First-principles data

* cubic CrW3 in Fm-3m: PET-OMAD-S (machine-learned potential) orientation-averaged linear thermal expansion coefficient α_L(300 K) 5.524 10⁻⁶/K, thermodynamic Grüneisen parameter γ_th at 300 K 1.752, heat capacity at constant pressure (300 K) 94.72 J/(mol K), entropy at 298.15 K 126.56 J/(mol K)
* AlBP2 in P-4m2: GGA-PBEsol orientation-averaged linear thermal expansion coefficient α_L(300 K) 3.400 10⁻⁶/K, thermodynamic Grüneisen parameter γ_th at 300 K 0.597, heat capacity at constant pressure (300 K) 74.40 J/(mol K), entropy at 298.15 K 65.08 J/(mol K)
* face-centered cubic Rh: GGA-PBE orientation-averaged linear thermal expansion coefficient α_L(300 K) 8.768 10⁻⁶/K, thermodynamic Grüneisen parameter γ_th at 300 K 2.334, heat capacity at constant pressure (300 K) 25.03 J/(mol K), entropy at 298.15 K 32.52 J/(mol K); vs experimental value: linear thermal expansion coefficient 8.5 10⁻⁶/K (fcc (A1), 273 to 373 K), Grüneisen parameter 2.32 (298 K, thermal expansion), heat capacity 25 J/(mol K) (298.15 K, evaluated compilation), standard entropy 31.51 J/(mol K) (fcc, 298.15 K)
* cubic ordered Zn0.25Cd0.75Te in P-43m: PET-OMAD-S (machine-learned potential) orientation-averaged linear thermal expansion coefficient α_L(300 K) 9.078 10⁻⁶/K, thermodynamic Grüneisen parameter γ_th at 300 K 0.930, heat capacity at constant pressure (300 K) 48.90 J/(mol K), entropy at 298.15 K 91.06 J/(mol K)
* NiRuAl2 in Fm-3m: GGA-PBEsol orientation-averaged linear thermal expansion coefficient α_L(300 K) 9.059 10⁻⁶/K, thermodynamic Grüneisen parameter γ_th at 300 K 1.797, heat capacity at constant pressure (300 K) 90.28 J/(mol K), entropy at 298.15 K 96.92 J/(mol K)
* cubic LiF in Fm-3m, under 15 GPa: GGA-PBE orientation-averaged linear thermal expansion coefficient α_L(300 K) 16.23 10⁻⁶/K, thermodynamic Grüneisen parameter γ_th at 300 K 1.415, heat capacity at constant pressure (300 K) 37.96 J/(mol K), entropy at 298.15 K 28.12 J/(mol K); vs experimental value: LiF (Fm-3m) at ambient pressure: linear thermal expansion coefficient 34.2 10⁻⁶/K, Grüneisen parameter 1.63 (298 K), heat capacity 40.2 J/(mol K) (300 K); LiF (cubic, Fm-3m) at ambient pressure: standard entropy 35.9 J/(mol K) (298 K)
* cubic ordered Rb0.75K0.25I in Pm-3m: PET-OMAD-S (machine-learned potential) orientation-averaged linear thermal expansion coefficient α_L(300 K) 48.88 10⁻⁶/K, thermodynamic Grüneisen parameter γ_th at 300 K 1.796, heat capacity at constant pressure (300 K) 53.44 J/(mol K), entropy at 298.15 K 118.22 J/(mol K)
* rock-salt SnSb in Fm-3m: GGA-PBEsol orientation-averaged linear thermal expansion coefficient α_L(300 K) 16.56 10⁻⁶/K, thermodynamic Grüneisen parameter γ_th at 300 K 2.020, heat capacity at constant pressure (300 K) 51.20 J/(mol K), entropy at 298.15 K 95.96 J/(mol K); vs experimental value: SnSb (phase not stated): linear thermal expansion coefficient 15.8 10⁻⁶/K (298 K)
* CsCl-type AuZn: PET-OMAD-S (machine-learned potential) orientation-averaged linear thermal expansion coefficient α_L(300 K) 22.94 10⁻⁶/K, thermodynamic Grüneisen parameter γ_th at 300 K 3.385, heat capacity at constant pressure (300 K) 52.08 J/(mol K), entropy at 298.15 K 94.66 J/(mol K); vs experimental value: linear thermal expansion coefficient 19.9 10⁻⁶/K (298 K), heat capacity 52.6 J/(mol K) (298 K)
* L12 ScAl3: PET-OMAD-S (machine-learned potential) orientation-averaged linear thermal expansion coefficient α_L(300 K) 14.89 10⁻⁶/K, thermodynamic Grüneisen parameter γ_th at 300 K 1.683, heat capacity at constant pressure (300 K) 91.28 J/(mol K), entropy at 298.15 K 95.64 J/(mol K); vs experimental value: linear thermal expansion coefficient 16 10⁻⁶/K (polycrystal, 298 to 1173 K, push-rod dilatometry)
* tetragonal Mg4PbSi in P4/mmm: GGA-PBEsol orientation-averaged linear thermal expansion coefficient α_L(300 K) 16.45 10⁻⁶/K, thermodynamic Grüneisen parameter γ_th at 300 K 1.447, heat capacity at constant pressure (300 K) 142.26 J/(mol K), entropy at 298.15 K 191.88 J/(mol K)
* rock-salt BaS in Fm-3m: GGA-PBE orientation-averaged linear thermal expansion coefficient α_L(300 K) 14.66 10⁻⁶/K, thermodynamic Grüneisen parameter γ_th at 300 K 1.537, heat capacity at constant pressure (300 K) 49.16 J/(mol K), entropy at 298.15 K 80.86 J/(mol K); vs experimental value: linear thermal expansion coefficient 12 10⁻⁶/K (cubic, 298 to 1273 K), heat capacity 11.8 cal/(mol K) (293 K), standard entropy 18.7 cal/(mol K) (298.15 K, low-temperature calorimetry)
* zinc-blende ZnSe: GGA-PBEsol orientation-averaged linear thermal expansion coefficient α_L(300 K) 7.204 10⁻⁶/K, thermodynamic Grüneisen parameter γ_th at 300 K 0.803, heat capacity at constant pressure (300 K) 47.54 J/(mol K), entropy at 298.15 K 72.54 J/(mol K); vs experimental value: linear thermal expansion coefficient 7.8 10⁻⁶/K (sphalerite), Grüneisen parameter 0 (zincblende, low-temperature limit, from thermal expansion), heat capacity 49 J/(mol K) (300 K), standard entropy 71.1 J/(mol K) (cubic, 298 K)
* fcc Cu: GGA-PBE orientation-averaged linear thermal expansion coefficient α_L(300 K) 16.35 10⁻⁶/K, thermodynamic Grüneisen parameter γ_th at 300 K 2.062, heat capacity at constant pressure (300 K) 24.60 J/(mol K), entropy at 298.15 K 33.23 J/(mol K); vs experimental value: linear thermal expansion coefficient 16.7 10⁻⁶/K (298 K), Grüneisen parameter 1.98 (standard conditions), heat capacity 24.5 J/(mol K) (solid), standard entropy 33.15 J/(mol K) (298.15 K)
* rock-salt AgBr in Fm-3m: GGA-PBEsol orientation-averaged linear thermal expansion coefficient α_L(300 K) 28.19 10⁻⁶/K, thermodynamic Grüneisen parameter γ_th at 300 K 2.490, heat capacity at constant pressure (300 K) 52.32 J/(mol K), entropy at 298.15 K 103.52 J/(mol K); vs experimental value: linear thermal expansion coefficient 35 10⁻⁶/K (cubic, 350 K), Grüneisen parameter 2.05 (298 K), heat capacity 52.4 J/(mol K) (298 K), standard entropy 107.1 J/(mol K) (298.15 K, evaluated compilation)
* LiPt2 in Fd-3m: GGA-PBEsol orientation-averaged linear thermal expansion coefficient α_L(300 K) 8.705 10⁻⁶/K, heat capacity at constant pressure (300 K) 72.81 J/(mol K), entropy at 298.15 K 110.91 J/(mol K)
* rutile GeO2: PET-OMAD-S (machine-learned potential) orientation-averaged linear thermal expansion coefficient α_L(300 K) 5.538 10⁻⁶/K, thermodynamic Grüneisen parameter γ_th at 300 K 1.195, heat capacity at constant pressure (300 K) 52.50 J/(mol K), entropy at 298.15 K 42.66 J/(mol K); vs experimental value: linear thermal expansion coefficient 4.51 10⁻⁶/K (tetragonal, 300 K, directional average), Grüneisen parameter 1.166 (rutile, 293 K, thermal, from Hill average bulk modulus, ultrasonic pulse), heat capacity 50.166 J/(mol K) (tetragonal, 298 K), standard entropy 39.71 J/(mol K) (crII, 298.15 K)
* cubic Pd in Fm-3m: GGA-PBE orientation-averaged linear thermal expansion coefficient α_L(300 K) 12.28 10⁻⁶/K, thermodynamic Grüneisen parameter γ_th at 300 K 2.258, heat capacity at constant pressure (300 K) 25.94 J/(mol K), entropy at 298.15 K 38.09 J/(mol K); vs experimental value: linear thermal expansion coefficient 11.7 10⁻⁶/K (cold worked), Grüneisen parameter 2.23 (fcc, 298 K, from expansion, compressibility and heat capacity), heat capacity 25.8 J/(mol K) (273 to 373 K, mean, 99.5% commercial purity), standard entropy 37.6 J/(mol K) (298 K)
* AlB2-type ZrB2 in P6/mmm: GGA-PBEsol orientation-averaged linear thermal expansion coefficient α_L(300 K) 4.656 10⁻⁶/K, thermodynamic Grüneisen parameter γ_th at 300 K 1.330, heat capacity at constant pressure (300 K) 48.18 J/(mol K), entropy at 298.15 K 34.89 J/(mol K); vs experimental value: linear thermal expansion coefficient 5.9 10⁻⁶/K (AlB2 type (C32), ceramic), heat capacity 48.2 J/(mol K) (C32, 298 K), standard entropy 35.9 J/(mol K) (298 K)
* B1 RbCl: GGA-PBEsol orientation-averaged linear thermal expansion coefficient α_L(300 K) 38.15 10⁻⁶/K, thermodynamic Grüneisen parameter γ_th at 300 K 1.630, heat capacity at constant pressure (300 K) 51.74 J/(mol K), entropy at 298.15 K 95.40 J/(mol K); vs experimental value: linear thermal expansion coefficient 36 10⁻⁶/K (NaCl type), Grüneisen parameter 1.53 (298.15 K, thermodynamic), heat capacity 52.4 J/(mol K) (298.15 K, evaluated compilation), standard entropy 96 J/(mol K) (cubic, 298 K)
* cubic ScN, under 3 GPa: GGA-PBEsol orientation-averaged linear thermal expansion coefficient α_L(300 K) 7.008 10⁻⁶/K, thermodynamic Grüneisen parameter γ_th at 300 K 1.695, heat capacity at constant pressure (300 K) 37.70 J/(mol K), entropy at 298.15 K 29.04 J/(mol K); vs experimental value: ScN (Fm-3m) at ambient pressure: linear thermal expansion coefficient 8.1 10⁻⁶/K (Debye-Scherrer X-ray diffraction), heat capacity 37 J/(mol K); ScN (cubic, Fm-3m) at ambient pressure: standard entropy 29.7 J/(mol K) (298 K)
* cubic Hf in Fm-3m: PET-OMAD-S (machine-learned potential) orientation-averaged linear thermal expansion coefficient α_L(300 K) 2.324 10⁻⁶/K, thermodynamic Grüneisen parameter γ_th at 300 K 0.406, heat capacity at constant pressure (300 K) 24.67 J/(mol K), entropy at 298.15 K 51.16 J/(mol K); vs experimental value: Hf (P63/mmc): linear thermal expansion coefficient 6.12 10⁻⁶/K (298 K), Grüneisen parameter 0.98; Hf (hcp, P63/mmc): standard entropy 43.56 J/(mol K) (298.15 K); Hf (hexagonal, P63/mmc): heat capacity 26.1 J/(mol K)
* cubic LaPb3Te4 in Pm-3m: GGA-PBEsol orientation-averaged linear thermal expansion coefficient α_L(300 K) 16.50 10⁻⁶/K, thermodynamic Grüneisen parameter γ_th at 300 K 1.858, heat capacity at constant pressure (300 K) 205.92 J/(mol K), entropy at 298.15 K 429.28 J/(mol K)
* rock-salt RbF in Fm-3m, at 3 GPa: GGA-PBE orientation-averaged linear thermal expansion coefficient α_L(300 K) 22.02 10⁻⁶/K, thermodynamic Grüneisen parameter γ_th at 300 K 1.410, heat capacity at constant pressure (300 K) 49.06 J/(mol K), entropy at 298.15 K 76.36 J/(mol K); vs experimental value: RbF (Fm-3m) at ambient pressure: heat capacity 50.2 J/(mol K) (283 K), standard entropy 72.8 J/(mol K) (298.15 K); RbF (NaCl structure, Fm-3m) at ambient pressure: linear thermal expansion coefficient 34 10⁻⁶/K (298 K, dilatometer), Grüneisen parameter 1.4 (from thermal data)